Calculated properties

crystal, symmetry, case, theory, volume [Å³ per atom], experiment
PbS2, Pa-3, -, BEEF-vdW, 28.9, -
cubic LaAlO3, Pm-3m, -1% biaxial strain in the (001) plane, GGA-PBEsol, 10.6, unstrained LaAlO3 (Pm-3m): volume 11.08 Å³/atom (diffraction)
Ta2Ni2Ga, Cmmm, -, r²SCAN, 14.1, -
BaRh2GeAs, I4mm, -, rev-vdW-DF2, 22.0, -